{"compound": "ZrSSe", "space_group": "P3m1", "system": "two-dimensional (2D) nanosheet, 2-layer slab", "method": "PBE+D3(BJ)", "cleavage energy [J/m2]": 0.4}
{"compound": "Na2WO4", "space_group": "Fd-3m", "method": "DFT-PBE", "theoretical band gap [eV]": 5.0}
{"compound": "Li3VS4", "space_group": "Pmn21", "system": "start: r²SCAN", "method": "GW (G0W0 from r2SCAN)", "theoretical band gap [eV]": 3.2}
{"compound": "L12 Ni3Ge", "system": "pressure: 4 GPa", "method": "DFT-PBE", "lowest optical phonon at the zone centre (negative if imaginary) [cm⁻¹]": 174.1}
{"compound": "BaGeSi3O9", "space_group": "P-6c2", "method": "DFT-PBEsol", "formation energy [eV/atom]": -2.7}
{"compound": "Si:Ga (N_Ga = 10^18.7 cm⁻³, T_growth = 900 °C)", "method": "VASP (PBEsol)", "remark": "an upper limit", "log10 of the compensating charge per cm³": 12}
{"compound": "CaNi3Zn2", "space_group": "P6/mmm", "method": "DFT-r2SCAN", "phonon-limited resistivity at 300 K along the best direction [μΩ cm]": 5.12, "ratio of the highest to the lowest resistivity by direction": 4.97, "phonon-limited resistivity at 77 K by Ziman's formula in r2SCAN [μΩ cm]": 1.78, "rise of the phonon-limited resistivity with temperature at 300 K in r2SCAN [% per K]": 0.359, "Drude lifetime of the electrons at 300 K in r2SCAN [fs]": 19.0, "plasma energy in r2SCAN [eV]": 4.85}
{"compound": "NbW2Al8", "space_group": "C2/m", "method": "DFT-PBE", "formation energy [eV/atom]": -0.2}
{"compound": "LaH3O3", "space_group": "P63", "system": "on the lattice of YH3O3", "method": "DFT-PBEsol", "static dielectric constant": 11}
{"compound": "rock-salt BaS", "space_group": "Fm-3m", "system": "+2% biaxial strain in the (001) plane", "measured": "unstrained BaS (Fm-3m): volume 32.58 Å³/atom (diffraction)", "method": "DFT-PBE", "volume [Å³/atom]": 35}
{"compound": "FePdF5", "space_group": "C2/c", "method": "r2SCAN+U", "magnetisation [T]": 0.00}
{"compound": "Cs4Ra2SnAs4", "space_group": "Cc", "method": "r2SCAN+rVV10", "density [g/cm³]": 5.28, "energy above competing phases [meV/atom]": -15, "cohesive energy [eV/atom]": 2.83}